{"compound": "C2H8FNOGe", "space_group": "P-1, #2", "system": "at 4.5 GPa", "method": "HSE06+D3", "calculated smallest direct gap [eV]": 6.130}
{"compound": "Cd2SnGeP4", "space_group": "I-4", "method": "revPBE0", "calculated smallest direct gap [eV]": 2.083}
{"compound": "B1 zinc oxide", "method": "HISS", "calculated smallest direct gap [eV]": 5.108, "lab value": "ZnO (wurtzite, P63mc): band gap 3.2 eV"}
{"compound": "cadmium fluoride (CdF2)", "space_group": "P3m1, #156", "method": "DD-r2SCANH", "calculated smallest direct gap [eV]": 7.413, "lab value": "CdF2 (Fm-3m): smallest direct gap 8.4 eV"}
{"compound": "Cu4ZrSnO6", "space_group": "Cm, #8", "method": "hybrid DFT (HSE06)", "calculated smallest direct gap [eV]": 1.225}
{"compound": "Hg5Zn2Se7", "space_group": "I-4m2", "method": "hybrid DFT (HSE06)", "calculated smallest direct gap [eV]": 0.357}
{"compound": "LiMg2NTe", "space_group": "P4/mmm, #123", "method": "hybrid DFT (HSE06)", "calculated smallest direct gap [eV]": 1.932}
{"compound": "Ba3Lu4O9", "space_group": "R3, #146", "system": "+1.5% shear strain between [1-100] and [0001]", "method": "HISS+SOC", "calculated smallest direct gap [eV]": 5.695, "lab value": "unstrained Ba3Lu4O9 (R3): band gap 5.64 eV (powder, diffuse reflectance)"}
{"compound": "Cu4In2Al2S6TeSe", "space_group": "P1, #1", "method": "mTASK", "calculated smallest direct gap [eV]": 1.640}
{"compound": "HfZr2S6", "space_group": "R-3, #148", "method": "HSE06+D3", "calculated smallest direct gap [eV]": 2.323}
{"compound": "Hf3Zr2S6Se4", "space_group": "P3m1, #156", "system": "at 1 GPa", "method": "rVV10", "calculated smallest direct gap [eV]": 0.628}
{"compound": "CdZnSi2SbP3", "space_group": "P1, #1", "method": "DFT (LDA)", "calculated smallest direct gap [eV]": 0.893}
{"compound": "Al3BAs4", "space_group": "R3m", "method": "optB88-vdW", "calculated smallest direct gap [eV]": 0.306}
{"compound": "MgCd2Se3", "space_group": "P-3m1, #164", "system": "on the lattice of MgCd2S3", "method": "hybrid DFT (HSE06)", "calculated smallest direct gap [eV]": 1.878}
{"compound": "Mg2Hg2SSeTe2", "space_group": "Cmm2, #35", "method": "sX-LDA", "calculated smallest direct gap [eV]": 0.903}
{"compound": "NaLiAgP", "space_group": "F-43m, #216", "method": "TASK", "calculated smallest direct gap [eV]": 1.382}
{"compound": "RuO4", "space_group": "C2/c", "system": "at 6 GPa", "method": "evGW0@PBEsol", "calculated smallest direct gap [eV]": 4.433}
{"compound": "PdNb2O6", "space_group": "C2/m, #12", "system": "on the lattice of CuNb2O6", "method": "hybrid DFT (HSE06)", "remark": "doubtful: a missing or small moment may come from starting with too little spin, or none", "calculated smallest direct gap [eV]": 2.039}
{"compound": "C14H16N2O6", "space_group": "P-1", "method": "DFT (LDA)", "calculated smallest direct gap [eV]": 1.831}
{"compound": "BaSrHfS4", "space_group": "Cmmm", "system": "-0.5% biaxial strain in the (001) plane", "method": "hybrid DFT (HSE06)", "calculated smallest direct gap [eV]": 1.489, "energy relative to the unstrained cell [meV/atom]": 0.455, "mean in-plane stress, positive in tension [GPa]": -0.548}
{"compound": "cristobalite-type BAsO4", "space_group": "I-4", "system": "+2.4% biaxial strain in the (110) plane", "method": "hybrid DFT (HSE06)", "calculated smallest direct gap [eV]": 7.071, "energy relative to the unstrained cell [meV/atom]": 5.048, "mean in-plane stress, positive in tension [GPa]": 3.221}
{"compound": "lanthanum scandate (LaScO3)", "space_group": "Imma, #74", "system": "on the lattice of LaYO3", "method": "DFT-PBEsol", "calculated smallest direct gap [eV]": 3.520, "lab value": "unstrained LaScO3 (Pnma): band gap 6.0 eV (onset of optical conductivity)"}
{"compound": "InGa2P2As", "space_group": "I-4m2, #119", "system": "at 2 GPa", "method": "SCAN", "calculated smallest direct gap [eV]": 1.170}
{"compound": "K2NiF4-type Rb2ZnF4", "space_group": "I4/mmm", "method": "GW (G0W0 from HSE06)", "calculated smallest direct gap [eV]": 9.849}
{"compound": "magnesium antimonide (Mg3Sb2)", "space_group": "P-3m1, #164", "method": "PBE0", "calculated smallest direct gap [eV]": 2.340}
{"compound": "Cs2MgPbS4", "space_group": "I-42m", "method": "DD-r2SCANH", "calculated smallest direct gap [eV]": 3.393}
{"compound": "strontium zirconate (SrZrO3)", "space_group": "R-3, #148", "method": "r2SCAN+rVV10", "calculated smallest direct gap [eV]": 5.332}
{"compound": "MgV2O6", "space_group": "C2/m", "method": "hybrid DFT (HSE06)", "calculated smallest direct gap [eV]": 4.339}
{"compound": "LaInS2", "space_group": "R-3m, #166", "system": "+1.5% biaxial strain in the (0001) plane", "method": "evGW0@r2SCAN", "calculated smallest direct gap [eV]": 2.857}
{"compound": "Nb2Ru3Sn2", "space_group": "R3m, #160", "method": "evGW0@r2SCAN", "calculated smallest direct gap [eV]": 0.967}
{"compound": "CdY4Se7", "space_group": "Cm, #8", "method": "GW (G0W0 from PBEsol)", "calculated smallest direct gap [eV]": 1.997}
{"compound": "Ga2Al3N5", "space_group": "Imm2", "method": "DFT (r2SCAN)", "calculated smallest direct gap [eV]": 3.615, "lab value": "Al0.6Ga0.4N (alloy, wurtzite, P63mc): band gap 4.72 eV (film, 295 K, optical transmission)"}